Calculated properties

Br6MgRbRu (P312) | r2SCAN+rVV10 | formation energy from the elements: -1.16 eV per atom
potassium vanadium trioxide (Pbcm) | RPBE | formation energy from the elements: -2.28 eV per atom; vs lab value: formation enthalpy -1170 kJ/mol, or -2.425 eV/atom (orthorhombic)
Cs2KGaI4 (P2/m) | r2SCAN+rVV10 | formation energy from the elements: -1.35 eV per atom
PS2Ti2 (R-3m) | r2SCAN+rVV10 | formation energy from the elements: -1.40 eV per atom
As2Cu2Y (P-3m1) | r2SCAN meta-GGA | formation energy from the elements: -0.72 eV per atom
dimercury sulfate (P2/c) | PBE+D3 | formation energy from the elements: -0.97 eV per atom; vs lab value: formation enthalpy -740 kJ/mol (298.15 K, CODATA evaluation of measurements)
KNpS2 (R-3m) | r2SCAN+rVV10 | formation energy from the elements: -1.94 eV per atom
Ga2Li2Pt2TiZr (R3m) | r2SCAN meta-GGA | formation energy from the elements: -0.89 eV per atom
Cd2Pb2S3Se (P4/mmm) | r2SCAN meta-GGA | formation energy from the elements: -0.59 eV per atom
HfIrNbTa (F-43m) | DFT-LDA | formation energy from the elements: -0.45 eV per atom
Ca2In3Zn (Cm) | r2SCAN meta-GGA | formation energy from the elements: -0.51 eV per atom
CrAlF6 (R-3) | r2SCAN meta-GGA | formation energy from the elements: -3.48 eV per atom